{"formula": "Ca2MgIn3", "sg": "P3m1", "case": "wavelength: 300, thickness: 10", "xc": "GGA-PBEsol", "chroma C*": 1, "flat-surface absorptance averaged over the solar spectrum [%]": 40, "light transmittance τv for a 10-nm-thick layer [%]": 21, "spectral width of the hyperbolic region [eV]": 0.00}
{"formula": "Hf2IrAl3", "sg": "P63/mmc", "xc": "r²SCAN", "D_calc [g/cm3]": 10.50, "E_compound − E_competing phases [meV atom⁻¹]": -23, "E_coh [eV atom⁻¹]": 5.89, "density of states at the Fermi energy [per eV per atom]": 0.54}
{"formula": "Zr7B10N2", "sg": "P-6m2", "xc": "r²SCAN", "mean atomic volume [Å^3/atom]": 10.7}
{"formula": "VSe2", "sg": "P-3m1", "case": "under +1.5% of biaxial strain in the (0001) plane", "xc": "HSE", "maximum spin magnetic moment on a single atom [Bohr magnetons]": 1.447}
{"formula": "Na3NO4", "sg": "R3c", "xc": "r²SCAN", "D_calc [g/cm3]": 2.74, "E_coh [eV atom⁻¹]": 3.54}
{"formula": "Eu4Be3Si3F2", "sg": "R3m", "xc": "r²SCAN", "shear modulus [GPa]": 54.8, "Young's modulus E [GPa]": 129}
{"formula": "Ni7CuP16", "sg": "P-1", "xc": "r²SCAN, quasi-harmonic to first order", "mean linear thermal expansion coefficient at 300 K from r2SCAN [×10⁻⁶ K⁻¹]": 4.3, "mean linear CTE (300–1000 K, r2SCAN) [×10⁻⁶ K⁻¹]": 5.3, "r2SCAN Grüneisen parameter γ at 300 K": 0.53, "constant-volume thermal pressure coefficient at 300 K from the r2SCAN functional [MPa/K]": 1.24}
{"formula": "CdI2-type VI2", "sg": "P-3m1", "xc": "r²SCAN", "ΔEf [eV atom⁻¹]": -0.87, "measured": "formation enthalpy = -60.1 kcal/mol (298 K)"}
{"formula": "K2LiCuF6", "sg": "Fm-3m", "xc": "derived from harmonic phonons (r²SCAN, with PBEsol's Born charges)", "volumetric heat capacity at 298 K in the harmonic approximation (r2SCAN) [MJ/(m³·K)]": 2.92}
{"formula": "D022 VAl3", "sg": "I4/mmm", "case": "at 6 GPa", "xc": "LDA", "remark": "doubtful", "electronic density of states near the Fermi level (within about 0.2 eV) [states/eV per atom]": 0.188}
{"formula": "Y2CuO4", "sg": "I4/mmm", "xc": "r²SCAN", "theoretical smallest direct band-gap energy Eg,dir [eV]": 1.09}
{"formula": "Hf4Ni5Sn4", "sg": "R3m", "xc": "GGA-PBEsol", "mean atomic volume [Å^3/atom]": 17.3}
{"formula": "orthorhombic FeS2", "xc": "HSE", "theoretical smallest direct band-gap energy Eg,dir [eV]": 2.92}
{"formula": "WMo2S4Se2", "sg": "Cm", "case": "2D form, 2 layers", "xc": "PBE+D3(BJ)", "cleavage energy [J/m2]": 0.56}
{"formula": "InGaNAs", "sg": "P3m1", "xc": "RPBE+D3", "theoretical energy gap [eV]": 0.00}
{"formula": "rhombohedral Sb", "sg": "R-3m", "case": "+1% uniaxial strain along [1-100]", "xc": "r²SCAN", "remark": "doubtful", "electronic density of states near the Fermi level (within about 0.2 eV) [states/eV per atom]": 0.080}
{"formula": "CuAu-ordered Ga0.5Al0.5N", "case": "-1% biaxial strain in the (001) plane", "xc": "PBEsol on HSE06 bands + spin-orbit coupling", "out-of-plane electron mobility at 300 K under in-plane strain [cm2/V·s]": 902.2, "p-type carrier mobility at 300 K (orientational average) [cm2/V·s]": 72.49, "hole mobility at 300 K averaged over directions in the strained plane [cm2/V·s]": 78.23, "hole mobility perpendicular to the strained plane at 300 K [cm2/V·s]": 61.01, "measured": "Ga0.5Al0.5N (alloy, P63mc): electron mobility = 33.6 cm²/(V s) (film, doped, 1.4e+18 carriers per cm³, 295 K, Hall mobility, van der Pauw Hall effect); Ga0.5Al0.5N (alloy, wurtzite, P63mc): hole mobility = 2.7 cm²/(V s) (film, 2.2e+17 carriers per cm³, p-type, Mg-doped, on AlN/sapphire template)"}
{"formula": "α-Zr2N2S", "case": "at 2 GPa", "xc": "WC", "theoretical Eg^dir [eV]": 1.569}
{"formula": "CuBeP", "sg": "P4/nmm", "xc": "r²SCAN", "ΔEf [eV atom⁻¹]": -0.22}
{"formula": "LiScTiO4", "sg": "Pmc21", "xc": "r²SCAN", "D_calc [g/cm3]": 3.63, "E_coh [eV atom⁻¹]": 6.38}
{"formula": "Na2CoO3", "sg": "Cmc21", "xc": "r²SCAN", "D_calc [g/cm3]": 3.03, "E_compound − E_competing phases [meV atom⁻¹]": 18, "E_coh [eV atom⁻¹]": 4.02}
{"formula": "CuAu-ordered GaP0.5As0.5", "case": "+2.25% biaxial strain in the (001) plane", "xc": "PET-MAD-S 1.6+D3(BJ) (machine-learned potential)", "mean atomic volume [Å^3/atom]": 21.7}
{"formula": "AuAlSe2", "sg": "I-42d", "xc": "GGA-PBE", "net spin moment [μ_B/atom]": 0.00}
{"formula": "ordered Sn0.5Ge0.5", "sg": "I212121", "case": "-0.8% biaxial strain in the (001) plane", "xc": "PET-OMat-S (machine-learned potential)", "mean atomic volume [Å^3/atom]": 29.7}
{"formula": "SrMgH4", "sg": "Cmc21", "xc": "r²SCAN", "D_calc [g/cm3]": 2.59, "E_compound − E_competing phases [meV atom⁻¹]": -6, "E_coh [eV atom⁻¹]": 2.63}
{"formula": "CrRuIrO6", "sg": "P42nm", "xc": "r²SCAN", "D_calc [g/cm3]": 7.95, "E_compound − E_competing phases [meV atom⁻¹]": 5, "E_coh [eV atom⁻¹]": 5.22}
{"formula": "InAl2SbAs2", "sg": "I-4m2", "xc": "GGA-PBEsol", "hole effective mass (harmonic mean over directions) [m₀]": 0.128, "G_Hill [GPa]": 31.14, "Hill-averaged Young's modulus [GPa]": 79.58, "c11 [GPa]": 107.8, "c12 [GPa]": 26.00}
{"formula": "Sb3AsO6", "sg": "R-3m", "xc": "GGA-PBE", "ΔEf [eV atom⁻¹]": -1.26}
{"formula": "Cs2Ta2VO8", "sg": "P4bm", "xc": "r²SCAN+U", "incompressibility [GPa]": 104}
{"formula": "NiTeO4", "sg": "Pnc2", "case": "transition: Néel", "xc": "PBE force theorem", "force-theorem Weiss temperature [K]": -232, "force-theorem magnon bandwidth [meV]": 90, "speed of spin waves within the force-theorem approach [km/s]": 33.7}
{"formula": "AgSbP2Se6", "sg": "P21", "xc": "G0W0 with spin-orbit coupling", "theoretical energy gap [eV]": 1.79}
{"formula": "CaZn2As2", "sg": "P-3m1", "xc": "r²SCAN", "incompressibility [GPa]": 65}